[GGA-PBEsol] Hf5As4 (space group I4/m): DOS near E_F (about ±0.2 eV) = 0.524 states/eV per atom
[r²SCAN+rVV10] BaMgSb2 (space group P4/nmm): Im ε_inter at ħω = 3 eV = 10, Im ε_inter at ħω = 5 eV = 8.2
[r2SCAN meta-GGA] Th(SeO3)2 (space group P21/c) (remark: without LO-TO splitting): highest phonon wavenumber at q = 0 (without LO–TO splitting) = 858 cm-1
[r2SCAN meta-GGA] PtPd2Cu(010) (space group Cmcm), 7.7 Å thick (remark: doubtful): DOS near E_F (about ±0.2 eV) = 1.335 states/eV per atom
[r2SCAN meta-GGA] Pd7AlGe2 (space group I4/mmm): principal EFG component V_zz at the Al site = -0.42 ×10²¹ V/m², electric field gradient asymmetry η at the aluminum nucleus = 0.00, Al NQCC (absolute value) = 1.49 MHz, position of the highest-frequency peak in the aluminum NQR spectrum = 0.448 MHz, principal EFG component V_zz at the Ge site = -0.92 ×10²¹ V/m², electric field gradient asymmetry η at the germanium nucleus = 0.00
[r2SCAN meta-GGA] Hf2ZrNiPt2Al3 (space group Amm2): N(E_F) including spin-orbit coupling = 0.22 per eV per atom, E_coh with spin-orbit coupling = 5.79 eV per atom
[HSE06 hybrid DFT] ordered In0.5Al0.5N (space group Pmc21), magnesium on the indium site (remark: further charges may be stable): trap level E_t − E_v (0/-1) = 0.44 eV, trap depth E_c − E_t (0/-1) = 2.07 eV
[r2SCAN meta-GGA] CaMgPd4Sn2 (space group R-3m): dip position in the reflection spectrum = 400 nm, reflectance at the dip = 36 %
[GGA-PBEsol] zinc-blende GaSb (space group F-43m), biaxially strained by +0.8% in the (111) plane: mean atomic volume = 28.9 Å³/atom
[r2SCAN meta-GGA] scheelite-type YVO4: shear elastic modulus = 64.3 GPa, Young modulus = 169 GPa, transverse contraction ratio = 0.32, density ρ = 4.78 g/cm³, B = 154 GPa, universal anisotropic index = 0.38; vs experiment: bulk modulus 138 GPa (powder, high-pressure XRD); YVO4 (I41/amd): Young's modulus 133 GPa, Poisson's ratio 0.33 (single crystal, Nd-doped); YVO4 (zircon type, I41/amd): density 4.25 g/cm³ (synthetic)
[r2SCAN meta-GGA] ScRu3B2 (space group P6/mmm): bulk modulus B = 248 GPa
[r²SCAN+rVV10] C6H16N2S4W (space group P-1): electron DOS effective mass = 3.3 m₀, effective density of states for electrons at room temperature = 1.5e+20 cm^-3, spacing of the two lowest CBs = 0.04 eV, hole effective mass = 2.6 m₀, valence-band density-of-states effective mass = 4.2 m₀, effective density of states at the valence band edge at room temperature = 2.1e+20 cm^-3
[QSGW] IrTa3O9 (space group P6322): minimum direct band gap (QSGW) = 4.38 eV
[r2SCAN meta-GGA] LiLa4RhO8 (space group Cmmm): separation of the two highest valence bands in the VBM spin channel = 0.53 eV
[r2SCAN meta-GGA] La6InBi (space group P4/mmm): L* = 82, CIELAB a* (+ red, − green) = 2, b* coordinate in CIELAB colour space = 7, C* = 7
[r2SCAN meta-GGA] TeSeO4(010) (space group Cc), O-terminated, with TeO2 beneath, from the bulk band edges: surface ionization potential (IP) = 7.39 eV
[r2SCAN meta-GGA] ThCr4Al8 (space group I4/mmm): elastic modulus c11 = 238 GPa, elastic modulus c12 = 31.2 GPa, elastic modulus c13 = 41.3 GPa, elastic modulus c33 = 187 GPa, elastic modulus c44 = 84.5 GPa, elastic modulus c66 = 74.0 GPa
[r2SCAN meta-GGA] CsBC3BrF9 (space group P213): Bader volume averaged over Cs sites = 37.1 Å3, Bader volume averaged over B sites = 2.5 Å3, Bader volume averaged over C sites = 4.9 Å3, Bader volume averaged over Br sites = 36.5 Å3, Bader volume averaged over F sites = 15.5 Å3
[r2SCAN meta-GGA] In7Ga2Sn2 (space group C2/m): principal EFG component V_zz at the Ga site = 1.32 ×10²¹ V/m², electric field gradient asymmetry η at the gallium nucleus = 0.18, Ga NQCC (absolute value) = 5.46 MHz, position of the highest-frequency peak in the gallium NQR spectrum = 2.74 MHz, principal EFG component V_zz at the Sn site = 5.50 ×10²¹ V/m², electric field gradient asymmetry η at the tin nucleus = 0.04
[r²SCAN+D3(BJ)-ATM] ZnAs2 (space group P21/c), boron on the zinc site (site 1 of 2), substituted fraction x = 1/16: computed largest energy gap near the Fermi level = 0.533 eV, computed energy separation between the highest filled and lowest empty states = 0.000 eV; vs experiment: undoped ZnAs2 (monoclinic, P21/c): band gap 1.05 eV (exciton optical spectroscopy)
[HSE06 hybrid DFT] CaGe4O9 (space group C2), biaxially strained by -0.5% in the (010) plane: computed min. direct gap = 5.168 eV
[r²SCAN+rVV10] CsAuI4 (space group C2/c): computed band gap = 1.13 eV
[r²SCAN+rVV10] BaScP (space group P4/nmm): plasma frequency = 1.65 eV, square root of the mean-square Fermi velocity = 2.30 ×10⁵ m/s, figure of merit ρ_0λ = 47.5 ×10⁻¹⁶ Ω m², ħω_p,min = 1.50 eV, plasma frequency along the direction where it is highest = 1.93 eV, best-axis ρλ = 36.5 ×10⁻¹⁶ Ω m²
[r2SCAN meta-GGA] Sc4GeBiSe2 (space group P2/m): density of electronic states at ε_F = 0.30 per eV per atom
[r2SCAN meta-GGA] Ba2PdCuSn4 (space group Amm2): absorptive part ε_2 of the interband dielectric function averaged from 800 to 2500 nm = 24
[HSE06 hybrid DFT] USiPO (space group Pmc21): computed band gap = 0.37 eV
[r2SCAN meta-GGA] ScNiGa2 (space group Cmcm): bulk modulus B = 119 GPa
[r²SCAN+U] FeVSbO6 (space group P42nm), at 600 kelvin: cubic force at classical thermal amplitudes (% of harmonic) = 19, percentage contribution of four-phonon processes to the scattering of heat-carrying phonons = 8, percentage of lattice thermal conductivity from wave-like tunnelling = 14
[r2SCAN meta-GGA] ZrGeAs (space group P4/nmm): (ρλ)_max (worst transport axis) = 60.1 ×10⁻¹⁶ Ω m²
[r²SCAN+U] MgMnO2 (space group Fd-3m): principal EFG component V_zz at the Mg site = -0.36 ×10²¹ V/m², electric field gradient asymmetry η at the magnesium nucleus = 0.11, Mg NQCC (absolute value) = 1.75 MHz, position of the highest-frequency peak in the magnesium NQR spectrum = 0.524 MHz, principal EFG component V_zz at the Mn site = 0.95 ×10²¹ V/m², electric field gradient asymmetry η at the manganese nucleus = 0.04
[r2SCAN meta-GGA] Ca3Mg3InGa2 (space group P-62m): real part of the dielectric constant at a wavelength of 633 nm = -10, imaginary part of the dielectric constant at a wavelength of 633 nm = 21
[r2SCAN meta-GGA] Ca2Pd7Si4 (space group Pmn21): Ca 3d contribution to N(E_F) in states per eV per Ca atom = 0.27, Pd 4d contribution to N(E_F) in states per eV per Pd atom = 0.19, Si 3p contribution to N(E_F) in states per eV per Si atom = 0.43